First-principles data

With r²SCAN, we obtain for CsPd2F6 [Imma] a largest atomic moment of 1.31 μB, a magnetisation of 0.00 T and a lead of parallel spins over the best other order of -36 meV per magnetic atom.

With r²SCAN, we obtain for Mn5Nb2O12 [R-3] a largest atomic moment of 4.10 μB and a magnetisation of 0.51 T.

With r²SCAN, we obtain for CrAlP2 [I-42d] a largest atomic moment of 2.83 μB, a magnetisation of 0.43 T, a size of the spin polarisation at Fermi level of 100 % and a lead of parallel spins over the best other order of 83 meV per magnetic atom.

Calculations on CsMnP [P4/nmm] with r²SCAN yield a largest atomic moment of 3.91 μB, a magnetisation of 0.00 T and a lead of parallel spins over the best other order of -417 meV per magnetic atom. Experimentally, CsMnP (P4/nmm) has an ordered moment of 3.55 μB (for Mn, at 5 K, by neutron diffraction, on a powder).

Calculations on CaFeO2 [I41/amd] with r2SCAN+U yield a largest atomic moment of 3.37 μB, a magnetisation of 0.00 T and a lead of parallel spins over the best other order of -34 meV per magnetic atom.

With r²SCAN, we obtain for L10 CrPd [P4/mmm] a largest atomic moment of 3.33 μB, a magnetisation of 0.00 T, a size of the spin polarisation at Fermi level of 0.0 % and a lead of parallel spins over the best other order of -330 meV per magnetic atom.

With PBE, we obtain for RbMn4As3 [P4/mmm] a largest atomic moment of 3.41 μB, a magnetisation of 0.00 T, a size of the spin polarisation at Fermi level of 0.0 % and a lead of parallel spins over the best other order of -99 meV per magnetic atom.

With r2SCAN+U, we obtain for Ra3CoO5 [R3c] a largest atomic moment of 2.95 μB, a magnetisation of 0.00 T and a lead of parallel spins over the best other order of -1 meV per magnetic atom.

Calculations on CuFe2O2F4 [P4_2/mnm] with r²SCAN yield a largest atomic moment of 3.84 μB, a magnetisation of 0.00 T and a lead of parallel spins over the best other order of -32 meV per magnetic atom.

With r²SCAN, we obtain for Ba3Al8 [Immm] (remark: the magnetic order is undecided) a largest atomic moment of 0.05 μB, a magnetisation of 0.01 T and a size of the spin polarisation at Fermi level of 20 %.

Calculations on Fr2KMnO4 [P2_1/m] with r2SCAN+U yield a largest atomic moment of 1.54 μB, a magnetisation of 0.00 T and a lead of parallel spins over the best other order of -1 meV per magnetic atom.

With r2SCAN+U, we obtain for BaCoO3 [Cmc21] a largest atomic moment of 2.87 μB, a magnetisation of 0.00 T and a lead of parallel spins over the best other order of -220.9 meV per magnetic atom. When BaCoO3 (hexagonal, chains of face-sharing CoO6 octahedra, P63/mmc) is measured, the ordered moment is 0.53 μB (for Co, neutron powder diffraction).

With r²SCAN, we obtain for Cu3Au-type Mn3Rh a largest atomic moment of 3.86 μB, a magnetisation of 0.80 T, a size of the spin polarisation at Fermi level of 53 % and a lead of parallel spins over the best other order of -336 meV per magnetic atom. Measurements on Mn3Rh (Pm-3m) find an ordered moment of 3.5 μB (for Mn, triangular structure, neutron diffraction).

Calculations on CsRuO3 [P63/mmc] with r2SCAN+rVV10 yield a largest atomic moment of 1.19 μB, a magnetisation of 0.00 T and a lead of parallel spins over the best other order of -240 meV per magnetic atom.

With PBE, we obtain for Li3U2Sb3 [P6_3/mcm] a largest atomic moment of 2.40 μB, a magnetisation of 0.32 T, a size of the spin polarisation at Fermi level of 80 % and a lead of parallel spins over the best other order of 34 meV per magnetic atom.

With r²SCAN, we obtain for SrFeO3 [C2/m] a largest atomic moment of 1.82 μB and a magnetisation of 0.00 T. As measured, SrFeO3 (Pm-3m) has a saturation moment per atom of 0.7 μB (in a saturating field, 4 K, pulsed-field magnetization along [111]). As measured, SrFeO3 (cubic perovskite, Pm-3m) has an ordered moment of 2.7 μB (for Fe, 77 K, stoichiometric, helical order).

Calculations on Co3Te8 [R-3] with r²SCAN yield a largest atomic moment of 0.57 μB, a magnetisation of 0.04 T, a size of the spin polarisation at Fermi level of 88 % and a lead of parallel spins over the best other order of 3 meV per magnetic atom.

Calculations on RbCuCoF7 [Imma] with r2SCAN+U yield a largest atomic moment of 2.98 μB, a magnetisation of 0.16 T and a lead of parallel spins over the best other order of -120 meV per magnetic atom.

With r²SCAN, we obtain for ZrMnFe [Imma] a largest atomic moment of 2.85 μB, a magnetisation of 0.92 T, a size of the spin polarisation at Fermi level of 20 % and a lead of parallel spins over the best other order of 55 meV per magnetic atom.

Calculations on Mg6Ni23 [Fm-3m] with r²SCAN yield a largest atomic moment of 0.80 μB, a magnetisation of 0.34 T, a size of the spin polarisation at Fermi level of 63 % and a lead of parallel spins over the best other order of 10 meV per magnetic atom.

Calculations on cubic double perovskite Ba2MgReO6 with r²SCAN yield a largest atomic moment of 0.47 μB, a magnetisation of 0.09 T, a size of the spin polarisation at Fermi level of 100 % and a lead of parallel spins over the best other order of 16 meV per magnetic atom. When it is measured, the saturation moment per atom is 0.0307 μB (2 K, magnetometry at 7 T along the easy [110] axis).

With HSE06, we obtain for PbAuF8 [P-1] a largest atomic moment of 0.46 μB, a magnetisation of 0.00 T and a lead of parallel spins over the best other order of -5 meV per magnetic atom.

With r2SCAN+U+rVV10, we obtain for MnO(OH)2 [Cc] a largest atomic moment of 2.45 μB, a magnetisation of 0.00 T and a lead of parallel spins over the best other order of -9 meV per magnetic atom.

Calculations on Cs10Cu9Br6Cl14 [Cmm2] with r²SCAN yield a largest atomic moment of 0.48 μB, a magnetisation of 0.00 T and a lead of parallel spins over the best other order of -10 meV per magnetic atom.

With PBE, we obtain for ScCr2Te4 [C2/m] a largest atomic moment of 3.25 μB, a magnetisation of 0.44 T, a size of the spin polarisation at Fermi level of 75 % and a lead of parallel spins over the best other order of 35 meV per magnetic atom.

Calculations on Mg3Fe9Cr4O24 [P1] with r²SCAN yield a largest atomic moment of 3.74 μB, a magnetisation of 0.00 T, a size of the spin polarisation at Fermi level of 0.0 % and a lead of parallel spins over the best other order of -176 meV per magnetic atom.

With r2SCAN+U, we obtain for NaCoF4 [P2_1/c] a largest atomic moment of 3.08 μB, a magnetisation of 0.00 T and a lead of parallel spins over the best other order of -65 meV per magnetic atom.

Calculations on MgVF4 [Cmmm] with r2SCAN+U yield a largest atomic moment of 2.28 μB, a magnetisation of 0.00 T and a lead of parallel spins over the best other order of -25 meV per magnetic atom.

Calculations on Mn3TeI4 [R3m] with r2SCAN+U+rVV10 (remark: the magnetic order is undecided) yield a largest atomic moment of 4.52 μB, a magnetisation of 0.18 T and a lead of parallel spins over the best other order of -26 meV per magnetic atom.

With r2SCAN+U, we obtain for Li2FeCrO4 [I-4m2] a largest atomic moment of 3.94 μB, a magnetisation of 0.00 T and a lead of parallel spins over the best other order of -129 meV per magnetic atom.

Calculations on ZnNiF4 [Cmmm] with r2SCAN+U yield a largest atomic moment of 1.75 μB, a magnetisation of 0.00 T and a lead of parallel spins over the best other order of -1 meV per magnetic atom.

With r²SCAN, we obtain for MnNi6AlH [F-43m] a largest atomic moment of 3.67 μB, a magnetisation of 0.77 T, a size of the spin polarisation at Fermi level of 37 % and a lead of parallel spins over the best other order of 173 meV per magnetic atom.